First-principles data

Calculations on Rb2SrZn2S4 in C2/m, monoclinic (on the lattice of Cs2SrZn2S4) with HSE06 yield a computed band-gap energy of 3.23 eV.
With HSE06, we obtain for NaPH in P1, triclinic a computed band-gap energy of 2.82 eV.
With PBEsol, we obtain for Ir2SnPb7 in Cm, monoclinic (+1.5% biaxial strain in the (001) plane) a computed band-gap energy of 0.00 eV.
Calculations on bcc Ga in Im-3m, cubic with LDA yield a computed band-gap energy of 0.00 eV. Experimentally, Ga (Cmce) has a band gap of 0 eV (a metal, no gap).
Calculations on Na4Ga3Ge3O12Br sodalite with HSE06 yield a computed band-gap energy of 4.95 eV.
With WC, we obtain for Ba2SrPbSe4 in P2/m, monoclinic (+2.25% biaxial strain in the (001) plane, other dimensions held) a computed band-gap energy of 2.10 eV.
Calculations on CaMg4NbO6 in C2/m, monoclinic with r2SCAN yield a computed band-gap energy of 0.00 eV.
Calculations on AcCoIrO6 in P312, trigonal with HSE06 yield a computed band-gap energy of 1.59 eV.
Calculations on ScIn3F6 in I4/m with HSE06 yield a computed band-gap energy of 2.69 eV.
With HSE06, we obtain for BaCaTiF7 in P2_1/c, monoclinic a computed band-gap energy of 3.45 eV.
With HISS, we obtain for vacancy-ordered double perovskite Cs2TeBr6 in Fm-3m (on the r2SCAN+rVV10 structure) a computed band-gap energy of 2.71 eV. When it is measured, the optical gap is 1.9 eV (powder, absorption edge).
With PBEsol, we obtain for SrTi2C2 in I4/mmm, tetragonal (on the lattice of SrMn2C2) (remark: doubtful: it relaxed to a cell whose proportions differ from the given one's by over 8%) a computed band-gap energy of 0.00 eV.